Calculated properties

With r2SCAN, we obtain for YOF in P2$_{1}$/c (calculated at 600 K) a phonon thermal conductivity of 3.6 W/mK, a lattice thermal conductivity without isotope scattering of 3.6 W/mK, a polycrystalline lattice thermal conductivity (100 nm grain size) of 3.2 W/mK, a lattice thermal diffusivity α$_{L}$ of 1.3 mm²/s, a constant-volume volumetric heat capacity ρc_v of 2.77 MJ/(m³ K) and an anharmonic linewidth/frequency (heat-capacity-weighted, %) of 4.1. With r²SCAN+U, we obtain for SrCo$_{2}$Fe(PO$_{4}$)$_{3}$ in Imma (calculated at 600 K) a phonon thermal conductivity of 2.2 W/mK, a lattice thermal conductivity without isotope scattering of 2.2 W/mK, a polycrystalline lattice thermal conductivity (100 nm grain size) of 1.8 W/mK, a lattice thermal diffusivity α$_{L}$ of 0.72 mm²/s, a constant-volume volumetric heat capacity ρc_v of 3.03 MJ/(m³ K) and an anharmonic linewidth/frequency (heat-capacity-weighted, %) of 3.7. With r2SCAN, we obtain for GaNbO4 in P2/c (at 300 K) a phonon thermal conductivity of 7.6 W/mK, a lattice thermal conductivity without isotope scattering of 7.6 W/mK, a polycrystalline lattice thermal conductivity (100 nm grain size) of 5.4 W/mK, a lattice thermal diffusivity α$_{L}$ of 2.6 mm²/s, a constant-volume volumetric heat capacity ρc_v of 2.90 MJ/(m³ K) and an anharmonic linewidth/frequency (heat-capacity-weighted, %) of 2.3. Calculations on Na$_{2}$S$_{2}$O$_{8}$ in P$\bar{1}$ (calculated at 300 K) with r2SCAN yield a κ$_{lat}$ (c axis) of 1.3 W/mK. With r2SCAN, we obtain for Lu$_{2}$O$_{3}$ in Ia$\bar{3}$ (calculated at 300 K) a phonon thermal conductivity of 14 W/mK, a lattice thermal conductivity without isotope scattering of 14 W/mK, a polycrystalline lattice thermal conductivity (100 nm grain size) of 6.5 W/mK, a lattice thermal diffusivity α$_{L}$ of 5.7 mm²/s, a constant-volume volumetric heat capacity ρc_v of 2.41 MJ/(m³ K) and an anharmonic linewidth/frequency (heat-capacity-weighted, %) of 1.3. In experiments on Lu2O3 (Ia-3), the thermal conductivity is 12.5 W/(m K) (bixbyite, 298 K). Calculations on tetragonal scheelite BiVO$_{4}$ (calculated at 300 K) with r2SCAN yield a lattice thermal conductivity κ$_{L}$ in the a direction of 1.8 W/mK, a phonon thermal conductivity along b of 1.8 W/mK and a κ$_{lat}$ (c axis) of 1.4 W/mK. As measured, BiVO4 (C2/c) has a thermal conductivity of 1.74 W/(m K) (polycrystal, 96% dense, 295 K, laser flash diffusivity with DSC heat capacity). Calculations on MgGe(BO$_{3}$)$_{2}$ in R$\bar{3}$ (calculated at 600 K) with r2SCAN yield a lattice thermal conductivity κ$_{L}$ in the a direction of 10 W/mK, a phonon thermal conductivity along b of 10 W/mK and a κ$_{lat}$ (c axis) of 6.2 W/mK. With r²SCAN+rVV10, we obtain for TaOBr$_{3}$ in C2/m (calculated at 300 K) a lattice thermal conductivity κ$_{L}$ in the a direction of 0.59 W/mK, a phonon thermal conductivity along b of 8.1 W/mK and a κ$_{lat}$ (c axis) of 0.49 W/mK. Calculations on Ba$_{3}$Y$_{2}$F$_{12}$ in P4/mbm (calculated at 300 K) with r2SCAN yield a phonon thermal conductivity of 1.1 W/mK, a lattice thermal conductivity without isotope scattering of 1.1 W/mK, a polycrystalline lattice thermal conductivity (100 nm grain size) of 1.0 W/mK, a lattice thermal diffusivity α$_{L}$ of 0.46 mm²/s, a constant-volume volumetric heat capacity ρc_v of 2.36 MJ/(m³ K) and an anharmonic linewidth/frequency (heat-capacity-weighted, %) of 6.5. Calculations on ZnCo(PO4)(OH) in P-1 (at 300 K) with r²SCAN+U yield a phonon thermal conductivity of 4.5 W/mK, a lattice thermal conductivity without isotope scattering of 4.5 W/mK, a polycrystalline lattice thermal conductivity (100 nm grain size) of 3.3 W/mK, a lattice thermal diffusivity α$_{L}$ of 2.0 mm²/s, a constant-volume volumetric heat capacity ρc_v of 2.28 MJ/(m³ K) and an anharmonic linewidth/frequency (heat-capacity-weighted, %) of 3.3. With r²SCAN+rVV10, we obtain for Cs$_{2}$Ag$_{2}$HfS$_{4}$ in C222 (calculated at 300 K) a phonon thermal conductivity of 0.68 W/mK, a lattice thermal conductivity without isotope scattering of 0.68 W/mK, a polycrystalline lattice thermal conductivity (100 nm grain size) of 0.56 W/mK, a lattice thermal diffusivity α$_{L}$ of 0.50 mm²/s, a constant-volume volumetric heat capacity ρc_v of 1.37 MJ/(m³ K) and an anharmonic linewidth/frequency (heat-capacity-weighted, %) of 4.7. With r2SCAN, we obtain for Ca$_{3}$Ga$_{2}$P$_{4}$ in Pnnm (calculated at 600 K) a phonon thermal conductivity of 1.8 W/mK, a lattice thermal conductivity without isotope scattering of 1.8 W/mK, a polycrystalline lattice thermal conductivity (100 nm grain size) of 1.5 W/mK, a lattice thermal diffusivity α$_{L}$ of 1.0 mm²/s, a constant-volume volumetric heat capacity ρc_v of 1.83 MJ/(m³ K) and an anharmonic linewidth/frequency (heat-capacity-weighted, %) of 3.6. With r2SCAN, we obtain for AgCuF$_{6}$ in P312 (calculated at 300 K) a phonon thermal conductivity of 9.3 W/mK, a lattice thermal conductivity without isotope scattering of 9.3 W/mK, a polycrystalline lattice thermal conductivity (100 nm grain size) of 6.1 W/mK, a lattice thermal diffusivity α$_{L}$ of 3.2 mm²/s, a constant-volume volumetric heat capacity ρc_v of 2.94 MJ/(m³ K) and an anharmonic linewidth/frequency (heat-capacity-weighted, %) of 1.6. With r²SCAN+U, we obtain for FeCrIrO$_{6}$ in P$\bar{3}$1c (calculated at 300 K) a phonon thermal conductivity of 5.8 W/mK, a lattice thermal conductivity without isotope scattering of 5.8 W/mK, a polycrystalline lattice thermal conductivity (100 nm grain size) of 4.2 W/mK, a lattice thermal diffusivity α$_{L}$ of 1.9 mm²/s, a constant-volume volumetric heat capacity ρc_v of 3.02 MJ/(m³ K) and an anharmonic linewidth/frequency (heat-capacity-weighted, %) of 1.8. With r2SCAN, we obtain for tetragonal LaVO$_{4}$ in I4$_{1}$/amd (calculated at 600 K) a lattice thermal conductivity κ$_{L}$ in the a direction of 3.6 W/mK, a phonon thermal conductivity along b of 3.6 W/mK and a κ$_{lat}$ (c axis) of 5.0 W/mK. Calculations on In$_{2}$GeS in I$\bar{4}$2d (calculated at 600 K) with r²SCAN+rVV10 yield a lattice thermal conductivity κ$_{L}$ in the a direction of 3.5 W/mK, a phonon thermal conductivity along b of 3.5 W/mK and a κ$_{lat}$ (c axis) of 3.4 W/mK. Calculations on monoclinic PdSe$_{2}$ (calculated at 600 K) with r2SCAN yield a phonon thermal conductivity of 3.9 W/mK, a lattice thermal conductivity without isotope scattering of 4.0 W/mK, a polycrystalline lattice thermal conductivity (100 nm grain size) of 3.0 W/mK, a lattice thermal diffusivity α$_{L}$ of 2.0 mm²/s, a constant-volume volumetric heat capacity ρc_v of 1.95 MJ/(m³ K) and an anharmonic linewidth/frequency (heat-capacity-weighted, %) of 1.6. Calculations on Y$_{4}$GeO$_{8}$ in Pnma (calculated at 600 K) with r2SCAN yield a phonon thermal conductivity of 2.0 W/mK, a lattice thermal conductivity without isotope scattering of 2.0 W/mK, a polycrystalline lattice thermal conductivity (100 nm grain size) of 1.8 W/mK, a lattice thermal diffusivity α$_{L}$ of 0.69 mm²/s, a constant-volume volumetric heat capacity ρc_v of 2.85 MJ/(m³ K) and an anharmonic linewidth/frequency (heat-capacity-weighted, %) of 4.5. With r2SCAN, we obtain for Y$_{3}$Au$_{3}$Sb$_{4}$ in I$\bar{4}$3d (calculated at 300 K) a phonon thermal conductivity of 1.4 W/mK, a lattice thermal conductivity without isotope scattering of 1.4 W/mK, a polycrystalline lattice thermal conductivity (100 nm grain size) of 0.87 W/mK, a lattice thermal diffusivity α$_{L}$ of 0.83 mm²/s, a constant-volume volumetric heat capacity ρc_v of 1.66 MJ/(m³ K) and an anharmonic linewidth/frequency (heat-capacity-weighted, %) of 1.7. With r²SCAN+rVV10, we obtain for CoTaTe$_{2}$ in P3m1 (calculated at 600 K) a phonon thermal conductivity of 6.9 W/mK, a lattice thermal conductivity without isotope scattering of 6.9 W/mK, a polycrystalline lattice thermal conductivity (100 nm grain size) of 4.5 W/mK, a lattice thermal diffusivity α$_{L}$ of 4.0 mm²/s, a constant-volume volumetric heat capacity ρc_v of 1.73 MJ/(m³ K) and an anharmonic linewidth/frequency (heat-capacity-weighted, %) of 1.6. Calculations on Cd2Zn2TeSe3 in C2 (at 300 K) with r²SCAN+rVV10 yield a lattice thermal conductivity κ$_{L}$ in the a direction of 4.7 W/mK, a phonon thermal conductivity along b of 4.8 W/mK and a κ$_{lat}$ (c axis) of 4.8 W/mK. Calculations on Bi$_{2}$GeO$_{5}$ in Cmc2$_{1}$ (calculated at 300 K) with r2SCAN yield a lattice thermal conductivity κ$_{L}$ in the a direction of 1.1 W/mK, a phonon thermal conductivity along b of 1.5 W/mK and a κ$_{lat}$ (c axis) of 1.9 W/mK. With r2SCAN, we obtain for FeCr$_{2}$SeS$_{3}$ in Cm (calculated at 300 K) a phonon thermal conductivity of 3.1 W/mK, a lattice thermal conductivity without isotope scattering of 3.1 W/mK, a polycrystalline lattice thermal conductivity (100 nm grain size) of 2.3 W/mK, a lattice thermal diffusivity α$_{L}$ of 1.5 mm²/s, a constant-volume volumetric heat capacity ρc_v of 2.13 MJ/(m³ K) and an anharmonic linewidth/frequency (heat-capacity-weighted, %) of 2.1. With r2SCAN, we obtain for Zn$_{4}$InGaO$_{7}$ in P6$_{3}$/mmc (calculated at 300 K) a lattice thermal conductivity κ$_{L}$ in the a direction of 28 W/mK, a phonon thermal conductivity along b of 28 W/mK and a κ$_{lat}$ (c axis) of 15 W/mK. With r²SCAN+rVV10, we obtain for CrPSe$_{3}$S in C2/m (calculated at 600 K) a phonon thermal conductivity of 2.0 W/mK, a lattice thermal conductivity without isotope scattering of 2.0 W/mK, a polycrystalline lattice thermal conductivity (100 nm grain size) of 1.5 W/mK, a lattice thermal diffusivity α$_{L}$ of 1.2 mm²/s, a constant-volume volumetric heat capacity ρc_v of 1.75 MJ/(m³ K) and an anharmonic linewidth/frequency (heat-capacity-weighted, %) of 2.4. Calculations on CdCu2GeS3Se in Cm, No. 8 (300 K) with r2SCAN yield a lattice thermal conductivity κ$_{L}$ in the a direction of 4.8 W/mK, a phonon thermal conductivity along b of 4.5 W/mK and a κ$_{lat}$ (c axis) of 3.9 W/mK. With r²SCAN+rVV10, we obtain for KMgSb in P4/nmm (calculated at 600 K) a phonon thermal conductivity of 2.0 W/mK, a lattice thermal conductivity without isotope scattering of 2.0 W/mK, a polycrystalline lattice thermal conductivity (100 nm grain size) of 1.6 W/mK, a lattice thermal diffusivity α$_{L}$ of 1.5 mm²/s, a constant-volume volumetric heat capacity ρc_v of 1.30 MJ/(m³ K) and an anharmonic linewidth/frequency (heat-capacity-weighted, %) of 3.3. Calculations on Mg2TeSe in R3m (at 300 K) with r²SCAN+rVV10 yield a lattice thermal conductivity κ$_{L}$ in the a direction of 13 W/mK, a phonon thermal conductivity along b of 13 W/mK and a κ$_{lat}$ (c axis) of 10 W/mK. With r²SCAN+rVV10, we obtain for Ba$_{3}$AlSb$_{3}$ in Cmce (calculated at 300 K) a lattice thermal conductivity κ$_{L}$ in the a direction of 1.1 W/mK, a phonon thermal conductivity along b of 1.2 W/mK and a κ$_{lat}$ (c axis) of 1.2 W/mK. Calculations on AuGeSiP$_{3}$ in Cm (calculated at 300 K) with r2SCAN (remark: metallic, and in good metals electrons carry most of the heat; the lattice part leaves out scattering by electrons, so may be too high) yield a phonon thermal conductivity of 7.4 W/mK, a lattice thermal conductivity without isotope scattering of 7.5 W/mK, a polycrystalline lattice thermal conductivity (100 nm grain size) of 3.4 W/mK, a lattice thermal diffusivity α$_{L}$ of 4.1 mm²/s, a constant-volume volumetric heat capacity ρc_v of 1.81 MJ/(m³ K) and an anharmonic linewidth/frequency (heat-capacity-weighted, %) of 1.4. With r2SCAN, we obtain for Mg6SiO8 in Fm-3m (at 300 K) a phonon thermal conductivity of 17 W/mK, a lattice thermal conductivity without isotope scattering of 18 W/mK, a polycrystalline lattice thermal conductivity (100 nm grain size) of 11 W/mK, a lattice thermal diffusivity α$_{L}$ of 5.6 mm²/s, a constant-volume volumetric heat capacity ρc_v of 3.02 MJ/(m³ K) and an anharmonic linewidth/frequency (heat-capacity-weighted, %) of 1.0. Calculations on Cd2SiO4 in Fddd (at 300 K) with r2SCAN yield a phonon thermal conductivity of 3.8 W/mK, a lattice thermal conductivity without isotope scattering of 3.8 W/mK, a polycrystalline lattice thermal conductivity (100 nm grain size) of 2.6 W/mK, a lattice thermal diffusivity α$_{L}$ of 1.5 mm²/s, a constant-volume volumetric heat capacity ρc_v of 2.46 MJ/(m³ K) and an anharmonic linewidth/frequency (heat-capacity-weighted, %) of 3.5.